Computed values

At the r²SCAN level, HgCrIrO6 in C2, #5 shows a V/N of 12.1 Å³/atom.

According to r²SCAN, Zn2Ga in I4/mmm, #139 has a partial DOS of Zn 3d states at EF per eV and Zn atom of 0.007, a partial DOS of Ga 4s states at EF per eV and Ga atom of 0.041 and a partial DOS of Ga 4p states at EF per eV and Ga atom of 0.39.

According to HSE, calcium carbodiimide (CaCN2) in R-3m, #166 has a V/N of 14.6 Å³/atom. Experiment gives it a volume of 14.54 Å³/atom (diffraction).

According to r²SCAN, Ba3Ga2Al3 in P63/mmc has a R at λ = 450 nm of 52 %, a R at λ = 550 nm of 52 %, a R at λ = 633 nm of 52 % and a R at λ = 650 nm of 52 %.

According to r2SCAN+rVV10 and r2SCAN, ZnPSeS2 in C2/m, #12 has a Fröhlich coupling constant α for electrons of 1.02, a stabilisation energy of the electron polaron of 24 meV, a polaron effective mass m*p (electron) of 0.32 m_0, a Fröhlich polaron coupling constant for holes of 1.66, a polaron binding energy Ep (holes) of 40 meV and a polaron-renormalized hole effective mass of 0.96 m_0.

According to r²SCAN, Ca2LaAgF8 in I4/mmm, #139 (remark: without LO-TO splitting) has a highest phonon wavenumber at q = 0 (without LO–TO splitting) of 421 1/cm.

At the r²SCAN level, CuSF in P-1, #2 shows an elastic stiffness constant C11 of 104 GPa, an elastic stiffness constant C12 of 52.0 GPa, an elastic stiffness constant C13 of 46.0 GPa, an elastic stiffness constant C22 of 117 GPa, an elastic stiffness constant C23 of 58.2 GPa and an elastic stiffness constant C33 of 120 GPa.

At the r²SCAN level, Ho2Au2In in P4/mbm, #127 shows a bulk modulus B of 93 GPa.

According to r²SCAN, Ba3CaNb2O9 in P-3m1 has an average Bader charge of Ba of 1.60 e, an average Bader charge of Ca of 1.57 e, an average Bader charge of Nb of 2.83 e and an average Bader charge of O of -1.33 e.

According to PBE0, La on Hf's site next to Si on Hf's site in monoclinic HfO2 in P21/c (remark: some electrons of La_Hf–Si_Hf(-3) may be the host's own) has an E(−/3−) - E_VBM of 5.64 eV.

At the PBEsol+DMFT level, Ni2GaGe in P6_3/mmc, #194 shows a largest persistent d-electron local moment in the paramagnet of 0.033 Bohr magnetons, a largest instantaneous d-shell moment m_inst of 0.967 Bohr magnetons and a quasiparticle mass enhancement factor m*/mb of 1.194.

At the r2SCAN+U level, MgNiO2 in R-3m, #166 shows a VB1–VB2 splitting in the spin channel of the VBM of 0.00 eV.

According to r2SCAN+U+rVV10, CsFe2GeI8 in P1 has an energy above the convex hull of 101 meV per atom, a D_calc of 4.36 g/cm³ and a SOC-corrected formation energy of -0.514 eV per atom.

According to vdW-DF3-opt2, MgLaNi2Ga2 in P-3m1 has a DOS near EF (about ±0.2 eV) of 0.630 states/eV per atom.

According to r²SCAN, Cu2GeSiAs4 in I-4, #82 (remark: metallic, and in good metals electrons carry most of the heat) has a B/G of 4.06, a longitudinal speed of sound of 4.46 km s⁻¹, a S-wave velocity VS of 1.92 km s⁻¹, a Debye-averaged speed of sound of 2.17 km s⁻¹, a θD of 235 K and a κph,min of 0.61 W/(m K).

According to r²SCAN, Sr2Se3 in I4_1md, #109 has a min. optical phonon freq. at Γ (imag. as negative) of 14.93 1/cm.

According to HSE06 + SOC, p-type carriers in Ag2BO2F in Cmcm, #63 has a peak relaxation-time-normalized power factor at room temperature of 9.8 ×10¹⁰ W/(m K² s), a peak relaxation-time-normalized power factor at 600 K of 23 ×10¹⁰ W/(m K² s) and a peak relaxation-time-normalized power factor at 900 K of 33 ×10¹⁰ W/(m K² s).

According to r2SCAN+rVV10, rhodium(V) fluoride (RhF5) in C2/c, #15 has an energy above the convex hull of 39 meV per atom, a cohesive energy of 3.22 eV per atom and a D_calc of 4.43 g/cm³. As measured, RhF5 (P21/c) has a density of 3.95 g/cm³.

According to r2SCAN+rVV10, KPt2Te3 in R-3m, #166 has an elastic shear modulus of 15.7 GPa, an elastic modulus of 40.4 GPa, a Poisson's coefficient ν of 0.28, a D_calc of 7.67 g/cm³, a bulk modulus of elasticity of 26.6 GPa and a universal anisotropy of 1.7.

At the r2SCAN + SOC level, p-type carriers in CdSb-type zinc monoarsenide (remark: The undoped crystal's own electrons and holes change the coefficient by 10 μV/K or more up to 10¹⁸ per cm³ at 600 K and up to 10¹⁹ at 900 K, and the second set's often at heavier doping and lower temperature too. Those values hang on the gap, and on giving electrons and holes the same relaxation time. r2SCAN usually makes a gap too narrow. HSE06 gives these bands a gap of 0.90 eV) shows a maximum power factor per unit relaxation time (PF/τ) for Seebeck magnitudes ≥ 100 μV/K at 900 K of 25 ×10¹⁰ W/(m K² s).

According to DFT-LDA, Sn6Se5Te in C2/m has a computed E_gap of 0.00 eV.

According to r²SCAN, a (0 0 1)-oriented surface of YZnGa2 in Cmcm, #63 has a workfunction of 4.31 eV.

At the r²SCAN level, Pb3SnHg2Te6 in Cmmm, #65 shows a ΔHf of -0.29 eV per atom.

At the r²SCAN level, ScFeC in C2/m, #12 shows a partial DOS of Sc 3d states at EF per eV and Sc atom of 0.33, a partial DOS of Fe 3d states at EF per eV and Fe atom of 0.58 and a partial DOS of C 2p states at EF per eV and C atom of 0.19.